DFT results

HSE06 hybrid DFT run on chalcopyrite LiGaTe2 (I-42d) finished: calculated direct band gap = 2.57 eV; vs lab value: band gap = 2.41 eV
r2SCAN meta-GGA run on ZrTiCS (P-6m2, no. 187) finished: bulk modulus = 178 GPa
r²SCAN+rVV10 run on K₅BrCl₄ (R-3m, no. 166) finished: energy separation between the two highest valence bands = 0.00 eV
r²SCAN+rVV10 run on C20H13N3OS (P-1) finished: energy separation between the two highest valence bands = 0.00 eV